HSE06 hybrid DFT gives LaY3Hf4O14 (R-3m) (-1.5% biaxial strain in the (0001) plane, other dimensions held) a calculated min. direct gap of 5.176 eV and an average in-plane stress (tensile positive) of -7.177 GPa.

vdW-DF-cx gives ordered PbSe0.25Te0.75 (R-3m) a calculated min. direct gap of 0.746 eV.

DFT-LDA predicts that LuLi2GaS4 (I-4) has a calculated min. direct gap of 3.074 eV.

When SrHfO3 (Pnma) is measured, the band gap is 6.1 eV (film, spectroscopic ellipsometry). HSE06 hybrid DFT gives tetragonal perovskite SrHfO3 (+4.5% biaxial strain in the (100) plane) a calculated min. direct gap of 5.098 eV.

r²SCAN+D3(BJ) gives rocksaline MgMoN2 (+4.5% biaxial strain in the (10-10) plane, other dimensions held) a calculated min. direct gap of 1.643 eV.

B3LYP gives BaSi6N8O (Imm2) (at 3 GPa) a calculated min. direct gap of 6.188 eV.

Measurements on unstrained Li3TaO4 (alloy, Fm-3m) find a smallest direct gap of 4.95 eV (diffuse reflectance). DD-PBE0 predicts that Li3TaO4 (C2/m) (-3% biaxial strain in the (001) plane) has a calculated min. direct gap of 4.456 eV.

HSE06+D3 gives C3ClN (P21/m) a calculated min. direct gap of 5.207 eV.

M06-SX gives LuZrSbO6 (P312) (on the lattice of LaZrSbO6) a calculated min. direct gap of 4.994 eV.

DD-r²SCANH gives Cd3GeS3Te (Amm2) (-4.5% biaxial strain in the (001) plane) a calculated min. direct gap of 2.194 eV.

HSE06 hybrid DFT predicts that InGa6As7 (R3m) (-2.4% biaxial strain in the (0001) plane) has a calculated min. direct gap of 1.014 eV.

DFT-LDA gives CsK2Cl3 (P-3m1) a calculated min. direct gap of 4.503 eV.

HSEsol gives NaYIn2Br6 (R3) a calculated min. direct gap of 4.151 eV.

r2SCAN meta-GGA predicts that the (010) surface of CdSnAsSb (Cc) (9.0 Å film) has a calculated min. direct gap of 0.983 eV.

DFT-LDA gives LiRhS2 (P-3m1) a calculated min. direct gap of 0.944 eV.

HISS+SOC gives Hg3In3As2PSe3 (Cm) (+4.5% biaxial strain in the (010) plane, other dimensions held) a calculated min. direct gap of 0.253 eV, an E_strain of 51.65 meV per atom and an average in-plane stress (tensile positive) of 5.660 GPa.

ωB97X gives Mg2Hg4Se5S (Cm) a calculated min. direct gap of 5.364 eV.

HSE06 hybrid DFT predicts that B5N4P (I-4) has a calculated min. direct gap of 4.976 eV.

r2SCAN meta-GGA predicts that SrInClBr2(010) (P21/m) (9.4 Å film) has a calculated min. direct gap of 3.725 eV.

mBJ predicts that ordered Sn0.2Ge0.8Te (Cm) (+1% uniaxial strain along [100]) has a calculated min. direct gap of 0.389 eV.

HSE06 hybrid DFT gives vacancy-ordered double perovskite Rb2SeBr6 (Fm-3m) (at 4 GPa) a calculated min. direct gap of 2.610 eV and a hole effective mass (harmonic mean over directions) of 1.146 m_e.

r²SCAN-L gives Rb2OsO2F4 (C2/m) (+2.25% shear strain between [010] and [100]) a calculated min. direct gap of 1.431 eV.

evGW@r²SCAN predicts that C2N2 (Pbca) (+2% biaxial strain in the (001) plane) has a calculated min. direct gap of 10.11 eV.

HSE06 hybrid DFT predicts that Hg2Zn2SeTe3 (P-4m2) has a calculated min. direct gap of 0.690 eV and a median of the energy distribution of optical transitions of 4.665 eV.

DFT-LDA predicts that SnSiO4 (I-4) (at 2.5 GPa) has a calculated min. direct gap of 3.761 eV.

HSE06 hybrid DFT gives the (10-10) surface of ScAgSe2 (P-3m1) (13.4 Å film) a calculated min. direct gap of 1.818 eV.

r2SCAN meta-GGA predicts that BeZn6Se7 (R3m) has a calculated min. direct gap of 2.066 eV.

EV93 predicts that K2HfF4BrCl (Cm) (at 1.5 GPa) has a calculated min. direct gap of 5.591 eV.

DD-r²SCANH gives Ba3Sc4O9 (R-3) a calculated min. direct gap of 6.255 eV.

evGW@r²SCAN predicts that ZnBi2TiO6 (R3) has a calculated min. direct gap of 4.723 eV.

HSE06 hybrid DFT predicts that ordered MgSe0.125Te0.875 (Pmm2) (+4.5% uniaxial strain along [010]) has a calculated min. direct gap of 2.913 eV, a hole effective mass (harmonic mean over directions) of 0.453 m_e, an E_strain of 7.416 meV per atom and an applied uniaxial stress (σ > 0 for tension) of 1.595 GPa.

GW (G0W0@PBEsol) predicts that YSc2InN4 (I4/mmm) (-1% uniaxial strain along [110]) has a calculated min. direct gap of 1.645 eV.